Simulation summary

Crystal & Space group & System & experiment & Functional & Remark & Result \\
\hline
RbPt2S3 & R-3m, no. 166 & point defect Cl_{S} & - & r2SCAN with HSE06 band edges & - & ε(+/0) − E_v 1.19 eV; E_c − ε(+/0) 0.98 eV; ε(0/-) − E_v 1.84 eV; E_c − ε(0/-) 0.33 eV \\
Zr9Mo4Ir & P6_3/mmc, no. 194 & - & - & r²SCAN & - & Drude plasma frequency 2.09 eV; RMS Fermi velocity 2.00 ×10⁵ m/s; ρ_0 × λ 24.7 ×10⁻¹⁶ Ω m²; plasma frequency along the direction where it is lowest 2.07 eV; maximum plasma energy ħω_p 2.14 eV; product of resistivity and electron mean free path along the most favourable axis 24.7 ×10⁻¹⁶ Ω m² \\
SrYAgSe3 & Cmcm, no. 63 & positive charge carriers (holes) & - & HSE06 + SOC & - & thermopower at 600 K for a doping level of 1e+18 cm⁻³ 571 μV/K; thermopower at 600 K for a doping level of 1e+19 cm⁻³ 376 μV/K; thermopower at 600 K for a doping level of 1e+20 cm⁻³ 200 μV/K; thermopower at 600 K for a doping level of 1e+21 cm⁻³ 71 μV/K \\
SrCu2F8 & I-4, no. 82 & - & - & r²SCAN & - & electron effective mass 17.00 m_0 \\
Mg6CrS8 & Fm-3m & - & - & HSE & - & computed bandgap energy 0.0 eV \\
rock-salt ZrS & Fm-3m, no. 225 & - & - & GGA-PBEsol & doubtful & average DOS within approximately ±0.2 eV of the Fermi level 0.678 states/eV per atom \\
PtCu2Zn & P4/mmm, no. 123 & (100) face, top layer PtCu, then CuZn & - & r²SCAN & - & work function 5.1 eV \\
LuSi on SiGe(001) & - & - & - & r2SCAN with HSE06 band edges & - & φ_Bn 0.439 eV; φ_Bp 0.595 eV \\
TaSe2 & R-3m, no. 166 & +3% biaxial strain in the (0001) plane & - & r2SCAN+D3(BJ) & - & lattice strain perpendicular to the (0001) planes -1.224 % \\
CdGa4P4S & R3m, no. 160 & - & - & r²SCAN & signs depend on the cell's orientation & d15 -0.7 pC/N; d22 0.5 pC/N; d31 0.0 pC/N; d33 0.0 pC/N \\
Cr2PSe6 & P-31m & - & - & r2SCAN+rVV10 & - & maximum local spin magnetic moment μ_spin within a sphere 2.69 Bohr magnetons \\
Li6Mn2O5F2 & P1, no. 1 & - & - & r2SCAN+U & - & average net Bader charge per Li atom 0.89 e; average net Bader charge per Mn atom 1.80 e; average net Bader charge per O atom -1.43 e; average net Bader charge per F atom -0.91 e \\
YbNi2Ge2 & I4/mmm, no. 139 & - & - & r²SCAN & - & Drude plasma frequency 4.61 eV; RMS Fermi velocity 3.91 ×10⁵ m/s; ρ_0 × λ 9.41 ×10⁻¹⁶ Ω m²; plasma frequency along the direction where it is lowest 4.42 eV; maximum plasma energy ħω_p 4.70 eV; product of resistivity and electron mean free path along the most favourable axis 8.79 ×10⁻¹⁶ Ω m² \\
ordered TaPTe0.5Se0.5 & C2, no. 5 & - & - & r²SCAN & - & crystal density 9.297 g cm⁻³; mean NN distance 2.646 angstrom; average distance from Se to its 4 nearest neighbors 2.829 angstrom; average distance from Te to its 4 nearest neighbors 2.841 angstrom \\
Ta4Fe5Ge & P4/mmm, no. 123 & on the lattice of V4Fe5Ge & - & TPSS & - & average DOS within approximately ±0.2 eV of the Fermi level 0.651 states/eV per atom; near-E_F spin polarization 65.54 %; maximum local spin moment 1.061 Bohr magnetons \\
Sr3LaNi2O8 & Amm2, no. 38 & - & - & r2SCAN+U & - & Drude plasma frequency 2.39 eV; RMS Fermi velocity 6.41 ×10⁵ m/s; ρ_0 × λ 57.7 ×10⁻¹⁶ Ω m²; plasma frequency along the direction where it is lowest 0.44 eV; maximum plasma energy ħω_p 2.95 eV; product of resistivity and electron mean free path along the most favourable axis 38.0 ×10⁻¹⁶ Ω m² \\
Y3Fe5O12 & Ia-3d, no. 230 & - & ordered moment 3.75 μB (garnet, for Fe, octahedral (a) site, polarized neutron diffraction) & LAK & - & Fe spin moment 3.94 Bohr magnetons \\
Tb2O2Te & I4/mmm & - & - & r²SCAN & - & bulk modulus K 87 GPa \\
Cu2GaAlS4 & I-4 & - & - & r²SCAN & - & volume 18 Å³ per atom \\
NiRuAl2 & P4/mmm, no. 123 & - & - & r²SCAN & - & Drude plasma frequency 4.86 eV; RMS Fermi velocity 7.89 ×10⁵ m/s; ρ_0 × λ 17.3 ×10⁻¹⁶ Ω m² \\
Hf2NbIn & Fm-3m, no. 225 & - & - & r²SCAN & - & volume 21 Å³ per atom \\
CdO & Pm-3m, no. 221 & - & CdO (rocksalt, Fm-3m): highest zone-centre phonon 262 cm⁻¹ (infrared measurements) & r²SCAN & has imaginary modes; without LO-TO splitting & highest Γ-point phonon frequency 126 cm-1 \\
BaTi2F10 & C2/c, no. 15 & - & - & r²SCAN & - & ∂E_g/∂p 41.0 meV/GPa; computed bandgap volume deformation potential α_V -2.12 eV; bulk modulus −V(∂P/∂V) 51.7 GPa \\
Mg2Cr3TiS8 & R-3m & at 600 K & - & r²SCAN & - & median heat-carrier MFP 53 nm; median v_g (heat carriers) 3.4 km/s; thermal-conductivity-weighted median phonon lifetime 14 ps \\